Within DFT-LDA, In₂B₂P₃As (space group P3m1) is found to have a cell volume per atom of 17 A^3/atom. Within r²SCAN, copper(II) hexafluorotitanate (CuTiF₆) (space group P1̄) (at 300 K) is found to have a third-order anharmonic force in classically sampled thermal configurations as a percent of the harmonic force of 20, a percentage contribution of four-phonon processes to the scattering of heat-carrying phonons of 14 and a percentage of κ_lat carried by phonon coherences of 17. Within rVV10, FeNi₂Ga (space group P4/mmm) (at 2.5 GPa) is found to have a cell volume per atom of 12 A^3/atom. MnP-type platinum monogermanide was studied in r²SCAN, where its unscreened plasma frequency equals 4.5 eV, its v_F,rms equals 0.74 ×10⁶ m/s, its ħω_ln equals 11 meV, its coupling-weighted RMS phonon energy equals 13 meV, its λ⟨(ħω)²⟩ equals 62 meV² and its λ-weighted median phonon energy equals 9.8 meV. ThPtAl4Ge2 (space group R-3m) was studied in r²SCAN, where its theoretical bandgap energy equals 0.0 eV. Hf₂NiAg₃ (space group P4mm) was studied in r²SCAN, where its bare plasma frequency ω_pl equals 3.05 eV, its RMS Fermi velocity equals 5.18 ×10⁵ m/s, its product of electrical resistivity ρ and carrier mean free path λ equals 28.8 ×10⁻¹⁶ Ω m², its smallest intraband plasma frequency equals 1.27 eV, its maximum Drude plasma frequency equals 3.63 eV and its ρλ product along the best axis equals 20.6 ×10⁻¹⁶ Ω m². Within r²SCAN, Rb₂PbO₃ (space group Cmc2₁) is found to have a root-mean-square displacement of Rb along one axis at 298 K of 0.141 angstrom, a root-mean-square displacement of Pb along one axis at 298 K of 0.099 angstrom and a root-mean-square displacement of O along one axis at 298 K of 0.141 angstrom. C₂₆H₂₆N₂O₃S (space group P1) was studied in r2SCAN+rVV10, where its distance to the convex hull equals 177 meV per atom, its atomization energy per atom equals 5.00 eV per atom and its crystal density equals 1.40 g/cm3. Within GGA-PBEsol, Ta₃HfV₂C₆ (space group P4mm) is found to have a DOS within ~0.4 eV of E_F of 0.447 states/eV per atom, a Hill-averaged shear modulus G_H of 218.6 GPa, an isotropic Young's modulus in the Voigt–Reuss–Hill (VRH) scheme of 531.0 GPa, an elastic constant C11 of 597.0 GPa, an elastic constant C12 of 222.4 GPa and an elastic constant C13 of 115.5 GPa. Within r2SCAN+rVV10 with HSE06 band edges, the Sc₂C(011̄1)/SrSiO₃(101̄) interface (remark: this method failed a lab check: a barrier's change between two metals on one substrate) is found to have a Schottky barrier height for electrons of 0.604 eV and a Schottky barrier height for holes of 5.85 eV. Li incorporated on the Mg sublattice in antiperovskite Mg₃BiN was studied in HSE, where its (0/−1) charge transition level above the VBM equals 0.00 eV and its (0/−1) charge transition level below the CBM equals 1.26 eV. Within r²SCAN, LaMgGe2 (space group I41/amd) is found to have an ε_2^inter(3 eV) of 17 and an ε_2^inter(5 eV) of 7.6. P63/mmc V2AlC(0001) on Fm-3m PbSe(111) was studied in r2SCAN+rVV10 (remark: this method failed a lab check: work of separation), where its interfacial work of separation equals 2.69 J/m^2. Within mTASK, Mg2Si2P3Sb (space group C2) is found to have a hole effective mass (harmonic mean over directions) of 0.382 m0. CsCl-type NdZn was studied in r²SCAN, where its bulk modulus equals 57 GPa. Within r²SCAN, BaLaAu (space group Cmcm) is found to have a mean Bader basin volume V_Bader of Ba of 29.9 Å^3, a mean Bader basin volume V_Bader of La of 35.1 Å^3 and a mean Bader basin volume V_Bader of Au of 39.1 Å^3. Mn₂FePt₈ (space group C2/m) was studied in r²SCAN, where its Mn 3d partial density of states at the Fermi level per eV per Mn atom equals 0.27, its Fe 3d partial density of states at the Fermi level per eV per Fe atom equals 0.95 and its Pt 5d partial density of states at the Fermi level per eV per Pt atom equals 0.75. Within r2SCAN+rVV10, SO2Cl2 (space group Fdd2) is found to have an effective electron mass in the c direction of 1.2 m0, a m_e* along b of 1.9 m0 and an a-axis electron effective mass of 3.1 m0. Ba₂Pb₂Ta₃NbO₁₂ (space group I4mm) was studied in BEEF-vdW, where its theoretical bandgap energy equals 0.0 eV. In experiments on TiNi2In (Fm-3m), the formation enthalpy is -0.295 eV per atom (by high-temperature direct reaction calorimetry). TiNi₂In (space group Fm3̄m) was studied in PET-OMat-S (machine-learned potential), where its formation energy from the elements equals -0.3 eV per atom. the junction between AlAs₁₋ₓSbₓ (x = 0.0625) and AlₓGa₁₋ₓAs (x = 0.3125), (001) orientation, at the in-plane lattice constant of Al₀.₉₃₇₅Ga₀.₀₆₂₅As was studied in HSE06+SOC, where its CBM of Al₀.₃₁₂₅Ga₀.₆₈₇₅As relative to AlAs₀.₉₃₇₅Sb₀.₀₆₂₅ equals 0.136 eV, its VBM of AlAs₀.₉₃₇₅Sb₀.₀₆₂₅ relative to Al₀.₃₁₂₅Ga₀.₆₈₇₅As equals -0.248 eV, its theoretical bandgap of AlAs₀.₉₃₇₅Sb₀.₀₆₂₅ equals 1.803 eV and its theoretical bandgap of Al₀.₃₁₂₅Ga₀.₆₈₇₅As equals 1.691 eV. Within HSE, Mg incorporated on the Nb sublattice in niobium gallium carbide MAX phase (1 in 16) is found to have a DOS within ~0.4 eV of E_F of 0.298 states/eV per atom. Within r2SCAN with HSE06 band edges, a vacant Mo site in α-dibismuth trimolybdenum dodecaoxide (site 4e at 0.26 0.13 0.8) is found to have a (−1/−2) charge transition level above the VBM of 1.36 eV, a (−1/−2) charge transition level below the CBM of 2.32 eV, a (−2/−6) charge transition level above the VBM of 2.54 eV and a (−2/−6) charge transition level below the CBM of 1.14 eV. K₂RhOs₃O₁₂ (space group R3̄m) was studied in r²SCAN, where its DOS at the Fermi level equals 0.36 per eV per atom.